- GaLiMg$_2$ (#225): DFT-PBE D$_{calc}$ 2.79 g/cc, energy relative to competing phases -2 meV atom⁻¹, E$_{coh}$ 1.99 eV per atom, total density of states (TDOS) at E$_F$ 0.28 per eV per atom
- B$_2$CIr$_2$Th (#139): DFT-r2SCAN calculated band gap E$_g$ 0.00 eV
- Cl$_6$Cs$_5$Rb (#164), neutral H interstitial (H$_{\mathrm{i}}$), 36-atom supercell: r2SCAN+D3(BJ)-ATM total magnetic moment per cell 1 μ_B, largest local spin magnetic moment μ$_{spin}$ 0.800 μ_B
- sodium yttrium sulfide (#166), at 2 GPa: GW (G0W0 from PBE) calculated min. direct gap 4.464 eV
- cubic potassium metatantalate: r2SCAN+rVV10 V/N 12.7 Å³ per atom [experiment: volume = 12.69 Å³/atom (298 K, diffraction)]
- HfO$_6$PbSr$_2$ (#123): DFT-PBEsol elastic stiffness constant C$_{33}$ 297.7 GPa, elastic stiffness constant C$_{44}$ 61.82 GPa
- KMoAsO6 (P312): DFT-r2SCAN D$_{calc}$ 3.88 g/cc, energy relative to competing phases 100 meV atom⁻¹, E$_{coh}$ 4.69 eV per atom
- MoSiW (#160): DFT-PBEsol V/N 14.8 Å³ per atom
- ordered Cd$_{0.5}$Hg$_{0.5}$Te, (11$\bar{2}$0)-oriented slab, thickness ≈ 9 Å, indexed as {110} in the underlying cubic cell, S substituted for the outermost Te: DFT-HSE06 calculated min. direct gap 1.267 eV
- tetragonal CrB (I41/amd): DFT (LDA) calculated band gap E$_g$ 0.00 eV [experiment: CrB (orthorhombic, Bf type, Cmcm): band gap = 0 eV (metallic, no gap)]
- Li$_4$O$_5$Si (#11): DFT-r2SCAN D$_{calc}$ 2.41 g/cc, energy relative to competing phases 109 meV atom⁻¹, E$_{coh}$ 4.71 eV per atom
- F$_6$FeK$_2$Na (#225): r2SCAN+U D$_{calc}$ 3.16 g/cc, energy relative to competing phases -37 meV atom⁻¹
- HO$_6$TaW (#8): r2SCAN+rVV10 magnetic moment per atom 0.00 μB/atom
- potassium tetrahydroaluminate (#88): a fit to the RPA's screening (on r2SCAN's bands) inverse screening length 1.16 Å⁻¹
- Chinese purple (#63), element: O: the filling of voids (a learned potential's choice of filling) incorporated O content x (atoms/f.u.) 1
- TlOCl (Pmmn): optB86b-vdW area-normalized exfoliation energy 15.4 meV Å⁻², E$_{vac}$ − E$_{CBM}$ of the isolated layer 6.61 eV
- alpha-GeSe (Pnma): r2SCAN+rVV10 D$_{calc}$ 5.32 g/cc, energy relative to competing phases 29 meV atom⁻¹, E$_{coh}$ 3.59 eV per atom [experiment: density = 5.6 g/cm³ (orthorhombic, 298 K), cohesive energy = 642 kJ/mol, or 3.33 eV per atom (heats of formation)]
- AlAuCa (#62): r2SCAN+rVV10 D$_{calc}$ 6.96 g/cc, energy relative to competing phases -58 meV atom⁻¹, E$_{coh}$ 3.99 eV per atom, total density of states (TDOS) at E$_F$ 0.32 per eV per atom
- CdTe doped to 10^17 cm⁻³ with phosphorus and grown at 800 °C in 10^0 bar of hydrogen with the anion chemical potential a fraction 0 of the way from the anion-poor to the anion-rich limit: r2SCAN (remark: in holes, at the solubility limit) common logarithm of the doping limit per cubic centimetre 19.64
- SnSSe (P3m1), sheet, 1 layer: MACE-MPA-0+D3(BJ) (machine-learned potential) energy of cleavage 0.39 J/m^2
- Lu$_3$N$_5$Ta$_2$ (#166): DFT-r2SCAN D$_{calc}$ 13.42 g/cc, energy relative to competing phases 17 meV atom⁻¹, E$_{coh}$ 7.06 eV per atom, total density of states (TDOS) at E$_F$ 0.02 per eV per atom
- Ir$_2$P$_2$Pr (#129): DFT-r2SCAN (remark: 4f moments left out) magnetic moment per atom 0.00 μB/atom
- AlS$_2$Tl (#140): r2SCAN+rVV10 effective hole mass m$_h$* along the direction of largest mass 3.069 m_0, splitting between the top two valence bands at the VBM 0.88 eV, mean effective mass m* of the heavier charge carrier 0.64 m_0, e–h directional contrast 24.9
- Ir$_3$V (#221): DFT-PBEsol bulk elastic modulus 355 GPa
- Cd₃STeSe (Pmm2, #25), superlattice with 1/1 periodicity: Stillinger-Weber (force field) bulk elastic modulus 51 GPa
- AlCsGeS$_4$ (#82): r2SCAN+rVV10 (remark: without LO-TO splitting) maximum zone-center phonon frequency (no LO-TO splitting) 495 cm^-1
- Al3P2As (P3m1), (11-20) surface, 3.9 Å film: DFT-PBEsol surface electron affinity (EA) 3.84 eV
- CrH$_3$Ti (#160): DFT-r2SCAN D$_{calc}$ 4.22 g/cc, E$_{coh}$ 3.29 eV per atom, total density of states (TDOS) at E$_F$ 0.182 per eV per atom
- CaTa4O11 (P6322): r2SCAN, of the electrons alone, at long wavelengths index of refraction (n) 2.177, n$_{max}$ − n$_{min}$ 0.057
- HfMoN$_4$Ti$_2$ (#99): DFT-r2SCAN ΔH$_f$ -1.48 eV per atom
- BaOs$_2$P$_2$ (#139): DFT-r2SCAN ΔH$_f$ -0.81 eV per atom
- Hg$_3$KRh (#221): DFT-r2SCAN energy cost of the most favourable interchange of two atoms of different species 1.81 eV